Simulation summary

- MgCd2O3 (space group P-3m1), at 300 K: r²SCAN κL 6.4 W m-1 K-1, lattice thermal conductivity κl in the absence of isotopic disorder 6.5 W m-1 K-1, κ_lat (grain size 100 nm) 4.7 W m-1 K-1, lattice thermal diffusivity 2.1 mm²/s, heat capacity at constant volume (Cv) 2.99 MJ/(m³ K), heat-capacity-weighted phonon–phonon linewidth in per cent of frequency 3.5
- trigonal HfHgSe₂ (space group P3m1): PBEsol computed bandgap energy 0.24 eV
- tetragonal Hf₂MnZn (space group P4/mmm): r²SCAN computed bandgap energy 0.00 eV
- rhombohedral Na₃PrCl₆ (space group R3): r²SCAN+rVV10 me* in the ab plane 3.5 m_0, me*[001] 10 m_0
- hexagonal ScIn₂GaO₆ (space group P-6m2): CAM-B3LYP computed bandgap energy 6.63 eV
- hcp Cu (space group P63/mmc): r²SCAN daylight transmission at 10 nm thickness 30 %, spectral width of the indefinite-permittivity range 0.00 eV, ⟨ε2^inter⟩ (800–2500 nm) 0.97
- monoclinic La₂AuSi (space group P2₁/m): r²SCAN ρλ figure of merit along the worst transport axis 25.2 ×10⁻¹⁶ Ω m²
- monoclinic CuNbO₃ (space group C2/m), +1% biaxial strain in the (001) plane: r²SCAN+rVV10+SOC energy difference ΔE with respect to the unstrained lattice 0.926 meV per atom, avg. in-plane stress (+ = tension) 1.078 GPa
- Al₂O₃(100) [C2/m] on ZnS(110) [F-43m]: r²SCAN+rVV10 with HSE06 band edges barrier height for holes going from Al₂O₃ to ZnS -1.16 eV, barrier height for electrons going from ZnS to Al₂O₃ 2.08 eV
- orthorhombic Fe₂CoNi₃ (010) (space group Cmmm), 15.7 Å film: HSE06 E_vac − EF 4.48 eV
- wittichenite (BiCu₃S₃): revPBE+D3 (remark: it relaxed far from the starting structure; without LO-TO splitting) highest Γ-point phonon frequency 379 1/cm [measured: BiCu3S3 (P212121): highest zone-centre phonon 331 cm⁻¹ (film, Raman)]
- tetragonal ZrNiIr₂ (space group P4/mmm): r²SCAN elastic stiffness C11 388 GPa, elastic stiffness C12 168 GPa, elastic stiffness C13 197 GPa, elastic stiffness C33 367 GPa, elastic stiffness C44 156 GPa, elastic stiffness C66 171 GPa